Simulation summary

Cs₂SiAs₂ (Ibam) was studied in HSE06 hybrid DFT, where its high-frequency dielectric constant equals 5.47, its refractive index equals 2.34, its birefringence Δn equals 0.492, its reflectivity below the band gap equals 0.161 and its optical polarizability equals 25.0 Å³ per formula unit.

Ga₁₆Co₃Y₄ (P4/mmm) was studied in r2SCAN meta-GGA, where its K0 equals 97 GPa.

InYSe₃ (R3m) was studied in r2SCAN+rVV10, where its effective valence band density of states (300 K) equals 8.6e+19 cm⁻³ and its splitting of the top two valence bands equals 0.00 eV.

CuB2O4 (I-42d) was studied in HSEsol, where its V/N equals 8.6 Å³/atom. In experiments on it, the volume is 8.90 Å³/atom (diffraction).

Within r2SCAN meta-GGA, CuNi₂V (P4/mmm) is found to have a color coordinate L* of 82, a color coordinate a* of 0.00, a CIELAB b* (+ yellow, − blue) of -3 and a chroma C* of 3.

Within HSE06 hybrid DFT, gamma-MnO₂ (C2/m) is found to have a high-frequency dielectric constant of 7.53, a refractive index of 2.74, a birefringence Δn of 0.517, a reflectivity below the band gap of 0.217 and an optical polarizability of 4.76 Å³ per formula unit. Measurements on MnO2 (phase not stated) find a refractive index of 2.4.

Within WC, K₃BP₂ (C2/c) (remark: doubtful) is found to have an electron band mass of 0.71 m₀.

Within r2SCAN meta-GGA, La₄CO₃ (P2/c) is found to have an imaginary dielectric function ε2 (interband only) at 0.5 eV of 8.3, an imaginary dielectric function ε2 (interband only) at 0.75 eV of 3.1, an imaginary dielectric function ε2 (interband only) at 1 eV of 1.6, an imaginary dielectric function ε2 (interband only) at 1.25 eV of 0.93, an imaginary dielectric function ε2 (interband only) at 1.5 eV of 1.4 and an imaginary dielectric function ε2 (interband only) at 2 eV of 3.6.

Within r2SCAN meta-GGA, ZnIrKH₆ (P312) is found to have an electron effective mass mn* (density of states) of 1.3 m₀, a Nc at 300 K of 3.9e+19 cm⁻³, a gap to the next-higher conduction band of 1.81 eV, an effective mass of a hole (m*h) of 1.4 m₀, a density-of-states mass md* for holes of 2.2 m₀ and an effective valence band density of states (300 K) of 8e+19 cm⁻³.

RuRhPt2Al4 (P4mm) was studied in r2SCAN meta-GGA, where its unit-cell edge length a equals 3.072 Å and its c-axis lattice parameter equals 11.68 Å.

In₂Ag₃SbSe₆ (P-3m1) was studied in r2SCAN meta-GGA, where its color coordinate L* equals 71, its color coordinate a* equals 0.00, its CIELAB b* (+ yellow, − blue) equals -8 and its chroma C* equals 8.

Ba₂K₂AsP (P-4m2) was studied in GGA-PBEsol (remark: doubtful), where its orientationally averaged effective hole mass (harmonic average) equals 1.175 m₀.

Within r2SCAN+U, Ni2MoO6 (P-1) (remark: the magnetic order is undecided) is found to have a magnetic moment per atom of 0.44 μB per atom.

Within r2SCAN+rVV10 with HSE06 band edges, ScPSe3S (P-1) is found to have an EC − EF at the n-type dopability limit of 0.01 eV.

a-Ta-W-O (cation ratio Ta:W = 84:16) was studied in r2SCAN+rVV10 (remark: a learned potential made the glass), where its mass density ρm equals 6.882 g/cm3, its elastic modulus (E) equals 74.298 GPa, its average cation CN equals 5.503, its bond length averaged over all bonds equals 1.935 Å and its energy of formation from the elements equals -2.873 eV per atom.

Within GGA-PBEsol, SiTe₂ (I-42d) is found to have a formation energy of 0.00 eV per atom.

KAl₂O₆P (C2/c) was studied in r2SCAN meta-GGA, where its electron effective mass at 2° from the c axis equals 0.47 m₀, its me*[010] equals 0.48 m₀ and its mn* at 2° to the bc-plane normal equals 0.51 m₀.

Within r2SCAN with HSE06 band edges, Er on Ag's site in Ag2Mo2O7 (P-1) (site 2i at 0.23 0.73 0.54) (remark: further charges may be stable) is found to have a ZPL energy for hole capture by the +1 charge state of 2.15 eV, a reorganisation energy λ for hole capture by a centre of charge +1 of 0.61 eV, an average phonon energy ⟨ħω⟩ for hole trapping at a defect of charge +1 of 73 meV, a classical activation energy for non-radiative capture of a hole by the defect with charge +1 of 0.98 eV, a PL peak position for radiative hole capture by the +1 charge state of 1.54 eV and an emission FWHM at 300 K for hole capture in charge state +1 of 0.53 eV.

Within rev-vdW-DF2, ZrHfSeO₅ (Pm) (-0.5% uniaxial strain along [010]) (remark: doubtful) is found to have an orientationally averaged effective hole mass (harmonic average) of 0.584 m₀.

Within HSE06 hybrid DFT, the (101) facet of NbMnF₆ (P-1) (terminated by F over 2 F, from the bulk band edges) is found to have a surface ionisation energy of 6.26 eV.

Within PET-OMat-S+D3(BJ) (machine-learned potential), Cd₆MgSe₆Te (R3m) is found to have a K0 of 48 GPa.

Within PBEsol+DMFT, cubic FeCsO₂ (remark: not the ground state) is found to have a largest screened d-shell local moment in the paramagnetic phase of 4.618 μB and a max. d-shell μ_inst of 4.652 μB.

Ru₃Nb (Pmm2) was studied in r2SCAN meta-GGA, where its mass per unit volume equals 11.32 g/cm3, its nearest-neighbor distance averaged over all atoms equals 2.683 Å, its unit-cell edge length a equals 2.834 Å, its length of lattice vector b equals 4.364 Å, its c-axis lattice parameter equals 4.698 Å and its minimum distance from Ru to any other atom equals 2.676 Å.

Within r2SCAN+U, CeScB₂O₆ (R-3) is found to have a formation energy of -3.38 eV per atom.

Within r2SCAN+U, the (100) facet of MnZnSi₂O₆ (C2/c) (terminated by O over O, Si, half a plane of O and ZnMn) is found to have a magnetization integrated within the sphere around each topmost Mn atom of 4.11 μB.

Al₂BaSiSe₆ (P1) was studied in r2SCAN meta-GGA, where its lowest zone-center optical phonon frequency (negative if imaginary) equals 46.77 cm^-1.

Within MACE-MPA-0 (machine-learned potential), Rh₄HfLa₂Ge₃ (P-4m2) (+1% biaxial strain in the (100) plane) is found to have a V/N of 19.7 Å³/atom.

zinc-blende InN (+4.5% shear strain between [110] and [001]) was studied in GFN1-xTB (tight binding), where its energy relative to the unstrained structure equals 3.784 meV per atom and its shear stress equals 1.609 GPa.

Cl-site O (O_{Cl}) in Cs₂SeF₂Cl₄ (I4/mmm) (1 in 16) was studied in HSE06 hybrid DFT, where its unit-cell edge length a equals 7.247 Å, its c-axis lattice parameter equals 10.29 Å, its ⟨dNN⟩ at the dopant site equals 1.615 Å and its relative variation of the volume per atom equals -1.702 %.

Ti-site Ga adjacent to Ti-site Al (Ga_{Ti}–Al_{Ti}) in rutile TiO₂ (P4₂/mnm) was studied in HSE06 hybrid DFT (remark: sensitive to the host's soft mode), where its magnetic moment (q = 0) equals 0 μB and its magnetic moment (q = -2) equals 0 μB.

Within r2SCAN meta-GGA, Pd8Ag2Al (C2/m) is found to have a Vzz(Ag) of -1.05 ×10²¹ V/m², an EFG asymmetry (Ag) of 0.27, a Vzz(Al) of -0.49 ×10²¹ V/m², an EFG asymmetry (Al) of 0.41, a size of the Al NMR quadrupolar coupling CQ of 1.75 MHz and a max. NQR freq. (Al) of 0.508 MHz.

Ru₂BaO₅ (P6₃mc) was studied in r2SCAN meta-GGA, where its mass per unit volume equals 6.73 g/cm3, its decomposition energy (negative if stable) equals 35 meV per atom and its atomization energy per atom equals 5.30 eV per atom.